First-principles data

We ran r²SCAN shifted to the HSE06 gap on Ca2HfZrN4 (P2/m) and found that its refractive index extrapolated to infinite wavelength is 2.76, its optical permittivity ε_opt is 7.64, its n(589 nm) is 3.37, its Δn(λ → ∞) is 0.157, its Δn(589 nm) is 0.194 and its direct absorption edge (α = 1 μm⁻¹) is 2.12 eV. We ran r2SCAN on Pd5Ga2 (Pnma) and found that its average QTAIM charge of Pd is -0.28 e and its average QTAIM charge of Ga is 0.69 e. When ScGaZnO4 (R3m) is calculated with LDA, the volume is 11.0 Å³/atom. When Mg2ZrN2 (P-3m1) is calculated with r²SCAN+rVV10, the reflectance (λ = 450 nm) is 16 %, the reflectance (λ = 550 nm) is 40 %, the reflectance (λ = 633 nm) is 52 % and the reflectance (λ = 650 nm) is 53 %. We ran r2SCAN on La3Pt4Ga2 (C2/m) and found that its Fermi-level density of states g(EF) in the presence of SOC is 0.74 per eV per atom. We ran r²SCAN+U shifted to the HSE06 gap on ZnCrSiO5 (P-1) and found that its computed absorption threshold measured from the band-gap energy is 0.17 eV, its direct absorption edge (α = 10 μm⁻¹) is 2.41 eV, its optical absorption coefficient for vertical transitions at a wavelength of 589 nm is 6.6 per μm and its ideal solar cell efficiency for a 0.5 μm thick absorber with direct absorption only is 23.6 %. We ran r²SCAN+rVV10 with HSE06 band edges on the InAs(110)/SiO2(100) [P41212] interface and found that its VBO (InAs − SiO2) is 3.35 eV and its CBO (InAs − SiO2) is -3.91 eV. When LaC2 on Si(001) is calculated with r2SCAN, the energy per unit interface area is -0.01 J m⁻². We ran MACE-MPA-0 (machine-learned potential) on Co4Ni5 (I4/mmm) and found that its Voigt–Reuss–Hill shear modulus is 113.5 GPa, its Hill-averaged Young's modulus is 290.4 GPa, its C11 is 398.4 GPa, its C12 is 99.80 GPa, its C13 is 166.0 GPa and its C33 is 312.1 GPa. We ran strained cells' levels (r²SCAN, without spin-orbit coupling) on PbCuScTe3 (Cmcm) (temperature: 600, bands: hse06, carriers: electrons, doping: 19) and found that its conduction-band deformation potential is 0.8 eV. We ran r2SCAN on Hf2Zr2N3 (C2/m) and found that its ε″ (interband, 3 eV) is 11 and its ε″ (interband, 5 eV) is 4.6. When CsK4ReO6 (C2/m) is calculated with r2SCAN, the per-atom electron population of the occupied O(2p) states is 5.0 and the occupied O 2p band center relative to the valence band maximum is -1.60 eV. We ran r2SCAN on Zr2(PO4)2(SeO4) (Cc) and found that its shortest P–O distance is 1.52 Å, its shortest Se–O distance is 1.62 Å and its shortest Zr–O distance is 1.98 Å. When Pm on In's site in Mg2InSbN4 (Pmn21) is calculated with r²SCAN with HSE06 band edges (remark: 4f levels left out), the transition level ε(+1/0) measured from the VBM is 0.17 eV and the transition level ε(+1/0) measured down from the CBM is 2.07 eV. When β-Al0.5In0.25Ga1.25O3/β-(Al0.375Ga0.625)2O3 grown on β-(Al0.375Ga0.625)2O3(−201) is calculated with a dielectric-dependent hybrid + spin-orbit coupling (remark: this method failed a lab check: barrier for holes), the VBO (β-Al0.5In0.25Ga1.25O3 − β-(Al0.375Ga0.625)2O3) is 0.300 eV. We ran r2SCAN on Li3PbF7 (Cm) and found that its electron effective mass m* is 1.00 m_e. We ran r2SCAN on Ta5Nb4Al (C2/m) and found that its ρλ figure of merit along the worst transport axis is 18.1 ×10⁻¹⁶ Ω m². When Li2TlPSe4 (I-42m) is calculated with r²SCAN+rVV10, the electric field gradient (EFG) Vzz at phosphorus nuclei is -0.36 ×10²¹ V/m², the ηQ(P) is 0.00, the electric field gradient (EFG) Vzz at selenium nuclei is 46.7 ×10²¹ V/m² and the ηQ(Se) is 0.05. When Tl2AgVCl6 (C2/m) is calculated with HSE06, the maximum absolute site-projected moment within V spheres is 1.75 μB. When SmCu2Si2 (I4/mmm) is calculated with r2SCAN, the enthalpy of formation is -0.65 eV per atom. When interstitial H in Te2O5 (P21) is calculated with HSE06, the transition level ε(+1/-1) measured from the VBM is 2.22 eV and the transition level ε(+1/-1) measured down from the CBM is 0.95 eV. When Sr2NiIrAl4 (Amm2) is calculated with r2SCAN, the average QTAIM charge of Sr is 1.33 e, the average QTAIM charge of Ni is -2.87 e, the average QTAIM charge of Ir is -4.16 e and the average QTAIM charge of Al is 1.09 e. When NaUCl6 (C2/m) is calculated with HSE06, the computed monolayer bandgap Eg is 3.74 eV. When La6Zn5Si (Cmmm) is calculated with r2SCAN, the computed E_gap is 0.00 eV. We ran r²SCAN+rVV10 on Ba2Rh2GeSi (P4mm) and found that its per-atom electron population of the occupied Ba(5p) states is 6.0, its centre of gravity of the occupied Ba 5p states with respect to the Fermi energy is -14.12 eV, its per-atom electron population of the occupied Rh(4d) states is 8.4, its centre of gravity of the occupied Rh 4d states with respect to the Fermi energy is -3.07 eV, its per-atom electron population of the occupied Ge(4s) states is 1.6 and its centre of gravity of the occupied Ge 4s states with respect to the Fermi energy is -8.82 eV. We ran r²SCAN+U+rVV10 on MgMnInCl5 (C2/c) and found that its magnetic moment per atom is 0.00 μB per atom. We ran r2SCAN on Ba2MgPt4Sb3 (P-4m2) and found that its electric field gradient (EFG) Vzz at barium nuclei is -1.90 ×10²¹ V/m², its ηQ(Ba) is 0.28, its abs(CQ) for Ba is 10.8 MHz, its Ba NQR frequency ν_NQR (highest line) is 5.48 MHz, its electric field gradient (EFG) Vzz at magnesium nuclei is 1.28 ×10²¹ V/m² and its ηQ(Mg) is 0.00. We ran r²SCAN+rVV10 on Pt2IrSe6 (C2/m) and found that its single-layer total magnetization is 0.93 μB per formula unit, its monolayer thickness between outermost atomic centers is 2.71 Å, its center-to-center distance between adjacent layers in the bulk is 5.53 Å and its d_min (interlayer, atom to atom) is 3.54 Å. When Sr2TiPt4Ga3 (P-4m2) is calculated with r2SCAN, the electric field gradient (EFG) Vzz at strontium nuclei is 2.16 ×10²¹ V/m², the ηQ(Sr) is 0.33, the abs(CQ) for Sr is 16.0 MHz, the Sr NQR frequency ν_NQR (highest line) is 2.64 MHz, the electric field gradient (EFG) Vzz at titanium nuclei is 1.52 ×10²¹ V/m² and the ηQ(Ti) is 0.00. When CaSO4·2H2O (C2/c) is calculated with r²SCAN+rVV10, the Pugh ratio (K/G) is 2.69, the longitudinal speed of sound is 5.67 km s⁻¹, the shear-wave speed cs is 2.83 km s⁻¹, the average sound velocity is 3.17 km s⁻¹, the θ_Debye is 439 K and the minimum lattice thermal conductivity κ_min is 1.4 W/mK. As measured, it has a longitudinal speed of sound of 5.2 km/s (from the elastic moduli and density) and a transverse speed of sound of 2.578 km/s (295 K, Voigt-Reuss-Hill average of measured elastic constants). When a slab cut parallel to the (110) plane of InGaAs2 (ca. 8 Å thick, outermost arsenic exchanged for antimony) is calculated with HSE06, the E_vac − E_CBM is 3.62 eV. When InGa2PSb2 (I-4m2) is calculated with PET-OMat-S (machine-learned potential), the enthalpy of formation is -0.13 eV per atom.